First-principles data

BaMnBr6 (C2/c) was studied in r2SCAN+U+rVV10, where its electron effective mass equals 1.60 mₑ. TiVO$_3$ (R3c) was studied in r2SCAN+U, where its bulk modulus B equals 195 GPa. Within HSE06, B in an interstitial position in glassy O-La (40 at.% La, balance O) (remark: this method missed its lab check; a learned potential made the glass) is found to have a σ[ε$_{vert}$(+1→+2) − E$_{VBM}$] over sites of 0.18 eV. Within LDA, InGa$_5$Bi$_6$ (P3m1) (remark: doubtful: it includes the strain energy of another functional's geometry) is found to have an enthalpy of formation of 0.05 eV atom⁻¹. An O-site vacancy in monoclinic CaGe$_2$O$_5$ (4e (0, 0.07, 0.25)) was studied in r2SCAN with HSE06 band edges (remark: further charges may be stable), where its emission linewidth at 300 K for hole capture by the 0 charge state equals 0.73 eV. Within r2SCAN, a (31$\bar{1}$)-oriented Fe$_3$Pd$_4$ surface (C2/m) is found to have an E$_{surf}$ of 1.65 J m⁻². Within r2SCAN, Na$_4$CrIr$_3$S$_8$ (R$\bar{3}$m) is found to have a conduction-band density-of-states effective mass of 1.4 mₑ, a N$_c$ at 300 K of 4.4e+19 cm⁻³, an energy distance to the next-lowest conduction band with the same spin orientation of 0.05 eV, a hole mass of 1.6 mₑ, a valence band DOS mass of 3.5 mₑ and an effective DOS N$_v$ (T = 300 K) of 1.7e+20 cm⁻³. Within r2SCAN, BaSn(PO4)2 (P-3) is found to have a highest phonon frequency ω$_{max}$ of 1179 cm⁻¹, a highest zone-centre LO frequency of 1179 cm⁻¹, a DOS-weighted average phonon frequency ω$_{av}$ of 471 cm⁻¹, a T$_D$ derived from the average phonon frequency of 903 K, a maximum phonon gap width Δω$_{max}$ of 339 cm⁻¹ and a vibrational energy at 0 K of 87.6 meV per atom. stannite Cu$_2$ZnSiTe$_4$ (under an applied pressure of 6 GPa) was studied in GW (G0W0@HSE06), where its calculated electronic band gap equals 1.26 eV. As measured, Cu2ZnSiTe4 (stannite, I-42m) at ambient pressure has a band gap of 1.47 eV (300 K, direct). Within r2SCAN, Ca$_2$NiIn$_8$ (P4/mmm) is found to have an interband contribution to ε$_2$ at 3 eV of 9.0 and an interband contribution to ε$_2$ at 5 eV of 4.8. a (100)-oriented KBiTiO$_4$ surface (P2$_1$/c) (against: CdTe) was studied in band alignment (HSE06, as a correction to r2SCAN+rVV10), where its conduction-band discontinuity with respect to CdTe (HSE06 hybrid functional, lowest-energy surface) equals 3.61 eV, its HSE06 valence band offset (hole barrier) from CdTe at the most stable surface equals -1.38 eV and its HSE06 min(CBO, VBO) vs. CdTe equals -1.38 eV. Within PBEsol, SnGe2Si13 (P-42m) is found to have a lowest optical-branch frequency at the BZ center (negative for an imaginary mode) of 79.09 cm⁻¹. YHfB$_4$ (P6/mmm) was studied in r2SCAN, where its density of states at the Fermi level with spin-orbit coupling equals 0.21 per eV per atom and its E$_{coh}$ (SOC) equals 6.67 eV atom⁻¹. AgPdF$_4$ (I4/mcm) was studied in r2SCAN, where its V$_{zz}$(Ag) equals -1.81 ×10²¹ V/m², its asymmetry parameter of the electric field gradient at Ag equals 0.00, its V$_{zz}$(F) equals 15.6 ×10²¹ V/m² and its asymmetry parameter of the electric field gradient at F equals 0.05. Within r2SCAN, ScRh$_4$Sn$_3$ (I4/mmm) is found to have a N_3d(E$_F$) of Sc in states/(eV·Sc atom) of 0.27, a N_4d(E$_F$) of Rh in states/(eV·Rh atom) of 0.63, a N_5s(E$_F$) of Sn in states/(eV·Sn atom) of 0.090 and a N_5p(E$_F$) of Sn in states/(eV·Sn atom) of 0.29. Within r2SCAN+U, the (010) surface of CaLaCrWO6 (Pc) (ending in 2 O over Ca, from the bulk band edges) is found to have an E$_{vac}$ − E$_{VBM}$ of 4.24 eV. Within r2SCAN+rVV10, W$_3$MoTe$_2$Se$_4$S$_2$ (P3m1) is found to have a spectral reflectance R(λ) at 450 nm of 44 %, a spectral reflectance R(λ) at 550 nm of 41 %, a spectral reflectance R(λ) at 633 nm of 41 % and a spectral reflectance R(λ) at 650 nm of 40 %. Within r2SCAN, substitutional Sn on the Ge site adjacent to substitutional B on the Si site in zinc-blende Si$_{0.5}$Ge$_{0.5}$ (ordered alloy phase) (remark: B_Si–Sn_Ge(-1) can rearrange into a lower defect; B_Si(-1) can rearrange into a lower defect; Sn_Ge(0) can rearrange into a lower defect) is found to have an E$_b$ (energy cost of separating the pair) for ($\mathrm{B_{Si}}$–$\mathrm{Sn_{Ge}}$)$^{1-}$ from $\mathrm{B_{Si}}^{1-}$ + $\mathrm{Sn_{Ge}}^{0}$ of 0.16 eV. Rb$_3$Pd$_9$Ge$_4$Si$_2$ (Imma) was studied in r2SCAN, where its enthalpy of formation equals -0.46 eV atom⁻¹. NbAl (Fd$\bar{3}$m) (fixed WAl cell) was studied in HSE06, where its calculated electronic band gap equals 0.00 eV. CsAcSe$_2$ (P6$_3$/mmc) (fixed CsAcTe$_2$ cell) was studied in HSE06, where its calculated electronic band gap equals 3.00 eV. Within Boltzmann equation in r2SCAN+rVV10, Al2CS (R-3m) (temperature: 300) is found to have an orientation-averaged phonon thermal conductivity at 300 K from r²SCAN Boltzmann transport calculations of 68.09 W/m·K, a vdW-corrected r2SCAN phonon thermal conductivity κ$_{ph}$ in the direction of poorest heat conduction at 300 K of 3.71 W/m·K, a lattice thermal conductivity anisotropy ratio κ$_{max}$/κ$_{min}$ at 300 K (BTE, r2SCAN) of 27.04, a mean relative phonon linewidth at 300 K (dispersion-corrected r2SCAN) of 0.5 % and a relative coherence contribution to the lattice thermal conductivity at 300 K (BTE, r2SCAN) of 0.15 %. Within PET-MAD-S 1.6+D3(BJ) (machine-learned potential), GaAsS4 (I-4) is found to have a lowest optical-branch frequency at the BZ center (negative for an imaginary mode) of 99.90 cm⁻¹, a lattice thermal conductivity (κ$_{xx}$ + κ$_{yy}$ + κ$_{zz}$)/3 at 300 K of 5.800 W/m·K, a κ$_L$ perpendicular to c at 300 K of 4.884 W/m·K, a c-axis lattice thermal conductivity at 300 K of 7.631 W/m·K and an isotopically pure lattice thermal conductivity κ$_{pure}$ at 300 K, averaged over x, y and z of 5.851 W/m·K. BaCuBi (P$\bar{6}$m2) was studied in r2SCAN+rVV10, where its V/N equals 30.3 A^3/atom. In the lab, BaCuBi (P63/mmc) shows a volume of 30.43 Å³/atom (diffraction).